Calculated properties

Crystal, Symmetry, System, Theory, Remark, Result, experimental value
CuBr-IV, -, +1.5% equibiaxial strain in (001), PBE+D4, doubtful: the cell may not be fully relaxed, mean electronic relative permittivity 5.491; long-wavelength refractive index (mean over directions) 2.343, "unstrained CuBr (F-43m): electronic permittivity 4.4; unstrained CuBr (cubic, F-43m): refractive index 2.116 (at 589 nm)"
HfOF₂, #123, -, r2SCAN meta-GGA, -, density 5.69 g/cm³; energy above competing phases 163 meV/atom; cohesive energy 6.55 eV/atom, -
hexagonal Li₃P, #194, -, r2SCAN meta-GGA, -, electron effective mass 0.31 electron masses, -
fcc Pd, -, under 8 GPa, PET-OMAD-S (machine-learned potential), -, bulk modulus 230 GPa, "Pd (fcc, Fm-3m) at ambient pressure: bulk modulus 180.8 GPa"
fluorite-type Ga₂Au, -, under uniaxial strain of +2.4% in the [001] direction, DFT (PBEsol), -, lowest optical phonon at the zone centre (negative if imaginary) 134.7 cm⁻¹; resistivity from phonons at 300 K (in the basal plane) 9.874 μΩ cm; resistivity from phonons at 300 K (along c) 9.079 μΩ cm; electron-phonon coupling constant λ 0.518; electrons' mean free path at 300 K 11.43 nm, "unstrained Ga2Au (Fm-3m): resistivity 13 μΩ cm (295 K, quoted from Jan et al.), resistivity 12.9 μΩ cm (293 K, quoted from Jan and Pearson); unstrained Ga2Au (fluorite, Fm-3m): electron–phonon coupling constant 0.442 (single crystal, by McMillan's formula, from measured Tc, assuming mu* = 0.1)"
LiH, #225, -, DFT (PBEsol), -, elastic constant C44 48.33 GPa; Poisson's ratio (Hill average) 0.069; longitudinal speed of sound in a polycrystal 10.75 km/s; transverse speed of sound in a polycrystal 7.314 km/s; elastic Debye temperature 1193 K, "C44 46.04 GPa (single crystal, 298 K, natural Li isotopes, adiabatic), Poisson's ratio 0.106 (isotropic average of measured elastic constants), longitudinal speed of sound 10.15 km/s (polycrystal, 298 K, 7Li isotope, Voigt average of single-crystal constants, ultrasound), transverse speed of sound 6.83 km/s (polycrystal, 298 K, 7Li isotope, Voigt average of single-crystal constants, ultrasound), Debye temperature 1083 K (300 K, from elastic constants, from ultrasonic elastic constants)"
TiZr, #187, -, r2SCAN meta-GGA, -, density 5.63 g/cm³; energy above competing phases 48 meV/atom; cohesive energy 5.14 eV/atom; states at Fermi level 0.89 per eV per atom, -
HfMo2, Fd-3m, -, anisotropic Eliashberg theory in PBEsol, -, superconducting temperature by anisotropic Eliashberg theory 0.0 K, "HfMo2 (hP24 (Ni2Mn type), P63/mmc): superconducting temperature 0.05 K"
W, Im-3m, +1% biaxial strain in the (111) plane, DFT (PBEsol), -, phonon-limited resistivity at 300 K 5 μΩ cm, "unstrained W (bcc, Im-3m): resistivity 5.6 μΩ cm"
CoBaF₆, #166, -, r2SCAN+U, -, density 4.75 g/cm³; energy above competing phases -88 meV/atom, -
Bi₃CaO₄Br₃, #107, -, r2SCAN+rVV10, -, magnetic moment 0.0 μB per atom, -
zinc-blende InP, #216, under uniaxial strain of +2.4% in the [111] direction, mBJ, -, electron effective mass 0.12 electron masses, "unstrained InP (zincblende, F-43m): electron mass 0.08 m_e (298 K)"
Ge₇Sb₂Se₁₀, #166, -, r2SCAN+rVV10, -, density 5.52 g/cm³; energy above competing phases 30 meV/atom; cohesive energy 3.44 eV/atom, -
Sc₃Se₂Br₅, #12, -, HSE06 hybrid DFT, -, calculated band gap 2.1 eV, -
β-HfNBr, -, -, r2SCAN+D4, -, magnetic moment 0.0 μB per atom, -
ε-FeSi, #198, "(111) biaxial strain, ε∥ = +2%, ε⊥ = 0", GW (G0W0@PBE), "doubtful: the step to a band edge, which was taken from another method's bands, may not hold here", calculated band gap 0.2 eV, "unstrained FeSi (ε, B20, P213): band gap 0.06 eV"
MoLu₃Sm₃Te₂, #189, -, DFT (PBEsol), 4f moments left out, magnetic moment 0.0 μB per atom, -
NiCr₄As₅, #5, -, r2SCAN meta-GGA, -, formation energy -0.3 eV per atom, -
Cu₂Ca₂Br, #194, "wavelength: 633, thickness: 10", r2SCAN+rVV10, -, least plasma energy over polarisations 0.81 eV; reflectance at 633 nm 56 %; plasmonic quality −ε1/ε2 at 633 nm 0.00; lightness L* 73; redness a* 5; yellowness b* 17, -
SnK₄O₄, #2, -, HSE06 hybrid DFT, -, calculated band gap 4.1 eV, -
rock-salt BaS, #225, -, DFT (PBE), -, calculated band gap 2.2 eV, band gap 4.0 eV
W₂Hf₇C₈, #164, spin-restricted, r2SCAN meta-GGA, -, calculated band gap 0.0 eV, -
Bi₂SeTe₂, -, "sheet, 2L, parallel, top-layer Te over bottom-layer Se", DFT-LDA, -, binding energy of the two layers 0.114 J/m², -
rutile SnO₂, -, +0.75% equibiaxial strain in (001), AM05, doubtful: the gap is so narrow that the bands may be inverted, hole mass (harmonic mean over directions) 1.480 m_e, -
rock-salt TiC, -, +1.6% equibiaxial strain in (110), DFT (PBEsol), -, lowest optical phonon at the zone centre (negative if imaginary) 498.7 cm⁻¹; electron-phonon coupling constant λ 0.203; electrons' mean free path at 300 K 20.34 nm, -
CsCuF6, P42/mcm, -, r2SCAN meta-GGA, -, formation energy -1.6 eV per atom, -
NaGeBr₃, #9, -, r2SCAN+rVV10, -, bulk modulus 14 GPa, -
WO₃, #62, temperature: 300, "Boltzmann equation in PET-MAD, on a structure that the potential relaxed and DFT didn't", -, "mean lattice thermal conductivity at 300 K by the Boltzmann equation in a learned potential 8.36 W/(m K); lattice thermal conductivity in its best direction at 300 K by the Boltzmann equation in a learned potential 14.70 W/(m K); lattice thermal conductivity in its worst direction at 300 K by the Boltzmann equation in a learned potential 1.51 W/(m K); ratio of the best direction's lattice thermal conductivity to the worst's at 300 K by the Boltzmann equation in a learned potential 9.71; mean lattice thermal conductivity with one isotope of each element at 300 K by the Boltzmann equation in a learned potential 8.38 W/(m K); mean width of the phonons, as a share of their frequency, at 300 K by the Boltzmann equation in a learned potential 2.8 %", -
In2(NO2)Cl5, P1, -, the Bethe-Salpeter equation (on r2SCAN's bands), -, total oscillator strength of the first bright exciton 0.34 per nm³; height of the lowest singlet exciton above the lowest triplet 820.0 meV; best-polarised oscillator strength of the first bright exciton 1.0 per nm³; binding energy of the lowest singlet exciton by the Bethe-Salpeter equation 3.220 eV; separation of the first bright exciton from the lowest singlet 2157 meV, -
NiZr₂, #140, "under uniaxial strain of +2.4% in the [100] direction, other dimensions fixed", EAM (force field), -, "energy relative to the unstrained cell 4.413 meV/atom; uniaxial stress, positive in tension 3.212 GPa", -
C54 TiSi₂, -, -, DFT (PBE), -, density of states within about 0.2 eV of the Fermi level 0.374 states/eV per atom, -
CaF₂, #225, under 16 GPa, DFT (PBE), -, calculated smallest direct gap 8.274 eV, CaF2 (Fm-3m) at ambient pressure: smallest direct gap 12.1 eV (far-UV reflectance)